| formula | space group | system | expt. | method | result |
|---|---|---|---|---|---|
| C4H2CuN2O2 | C2/c | - | volume 10.93 Å³/atom (293 K, diffraction) | r2SCAN+rVV10 | V/N 10.5 Å³ per atom |
| hexagonal Sr₂CuAgSb₂ | P6̄m2 | - | - | r2SCAN+rVV10 | mean Bader effective charge Q_B of Sr 1.43 e; mean Bader effective charge Q_B of Cu -0.22 e; mean Bader effective charge Q_B of Ag -0.43 e; mean Bader effective charge Q_B of Sb -1.10 e |
| FeIr4In3 | P4/mmm | - | - | r²SCAN | V/N 16.0 Å³ per atom |
| Sr3WTe5 | P-1 | - | - | r2SCAN+rVV10 | net magnetization 0.00 μB per atom |
| monoclinic Pd₅Se₂ | C2/c | - | - | r²SCAN | ε_1 at 633 nm -3.2; imaginary dielectric function ε_2(633 nm) 14 |
| tetragonal GeTe₂ | I4̄2d | neutral Ge monovacancy, at the Ge-rich extreme | - | r2SCAN+rVV10 | change in total magnetic moment 0.0 μ_B |
| GaSnBr5 | Cc | 119Sn Mössbauer spectrum | - | r2SCAN+rVV10 | Sn Mössbauer isomer shift with respect to CaSnO₃ or SnO₂ 3.81 mm/s; ΔE_Q(Sn) 2.28 mm/s; electric field gradient (EFG) V_zz at tin nuclei -27.5 ×10²¹ V/m²; EFG asymmetry parameter η at the Sn site 0.11 |
| tetragonal Rb₂TlZnCl₅ | I4/mcm | - | - | r2SCAN+rVV10 | mean Bader atomic volume of rubidium 25.9 Å^3; mean Bader atomic volume of thallium 33.3 Å^3; mean Bader atomic volume of zinc 12.1 Å^3; mean Bader atomic volume of chlorine 32.2 Å^3 |
| rhombohedral Sr₆ScCr(BO₃)₆ | R3̄ | - | - | r2SCAN+U | high-frequency edge of the phonon DOS 1356 cm^-1; highest long-wavelength LO phonon frequency ω_LO 1340 cm^-1; ⟨ω_ph⟩ 482 cm^-1; first-moment Debye temperature 924 K; largest phonon band gap 251 cm^-1; ZPE 89.6 meV atom⁻¹ |
| BaCa3Mg2 | P4/mmm | - | - | r²SCAN | mean Bader atomic volume of barium 46.8 Å^3; mean Bader atomic volume of calcium 27.6 Å^3; mean Bader atomic volume of magnesium 51.2 Å^3 |
| tetragonal Sr₃Zn₂ | P4/mbm | - | - | r²SCAN | reflectance at 450 nm 65 %; reflectance at 550 nm 68 %; reflectance at 633 nm 71 %; reflectance at 650 nm 71 % |
| monoclinic BaPdGa | C2/m | - | - | r²SCAN | V/N 27.6 Å³ per atom |